{"formula": "Cu3Ni(OH)6Cl2", "sg": "R-3m, No. 166", "xc": "r2SCAN meta-GGA", "remark": "the magnetic order is undecided", "site magnetic moment (max.) [Bohr magnetons]": 1.68, "spontaneous magnetization [T]": 0.31, "magnetic energy difference ΔE = E_other − EFM (lowest-energy other order) [meV per magnetic atom]": 0.0}
{"formula": "rock-salt MgO", "case": "sheared by +3.38% between the [001] and [110] axes", "experiment": "unstrained MgO (periclase, Fm-3m): bulk modulus 159.9 GPa (single crystal, 298 K, isothermal, ultrasonic interferometry)", "xc": "DFT (PBEsol)", "K0 [GPa]": 158}
{"formula": "Li3Nd2LuSe2S4", "sg": "P-3m1", "case": "start: r²SCAN", "xc": "GW (G0W0@r2SCAN)", "remark": "4f levels left out", "calculated band gap Eg [eV]": 2.96}
{"formula": "CuAu-ordered Ga2AsP", "sg": "P-4m2", "experiment": "GaP0.5As0.5 (alloy, F-43m): band gap 2.05 eV", "xc": "DFT (PBEsol)", "calculated band gap Eg [eV]": 1.04}
{"formula": "LiMgH2(BH4)", "sg": "C2, No. 5", "xc": "r2SCAN meta-GGA", "net magnetization [μB per atom]": 0.00}
{"formula": "MgZr2H6", "sg": "R-3m, No. 166", "xc": "r2SCAN meta-GGA", "density ρ [g/cm³]": 4.36, "energy relative to competing phases [meV/atom]": -17, "cohesive energy Ec [eV/atom]": 3.54, "DOS(EF) [per eV per atom]": 0.12}
{"formula": "Cu", "sg": "Fm-3m", "experiment": "C44 75.3 GPa (cubic, single crystal, 298 K, adiabatic), Poisson's ratio 0.36 (298 K), longitudinal speed of sound 4660 m/s (ultrasonic), transverse speed of sound 2325 m/s (fcc), Debye temperature 315 K (fcc, 298 K)", "xc": "rev-vdW-DF2", "stiffness matrix element C44 [GPa]": 75.81, "polycrystalline Poisson's ratio ν (Hill average)": 0.342, "polycrystalline longitudinal sound velocity [km/s]": 4.832, "polycrystalline shear wave velocity [km/s]": 2.367, "Debye temperature (elastic) [K]": 345.4}
{"formula": "Ra2BiAcO6", "sg": "Fm-3m", "xc": "HSE06 hybrid DFT", "calculated band gap Eg [eV]": 3.49}
{"formula": "rutile SnO2", "case": "initial structure: rutile", "experiment": "band gap 3.8 eV (rutile, powder, UV-vis-NIR diffuse reflectance)", "xc": "GW (G0W0@PBE)", "calculated band gap Eg [eV]": 2.22}
{"formula": "Sr2MnTeO6", "sg": "C2/m, No. 12", "xc": "r2SCAN+U", "calculated band gap Eg [eV]": 1.73}
{"formula": "Li2PdF6", "sg": "P4_2/mnm, No. 136", "xc": "r2SCAN meta-GGA", "calculated band gap Eg [eV]": 2.49}
{"formula": "ordered LiGa0.5Al0.5Si", "sg": "P-4m2, No. 115", "xc": "HSE06, of the electrons alone, at long wavelengths", "n_max − n_min": 0.007, "refractive index": 3.850}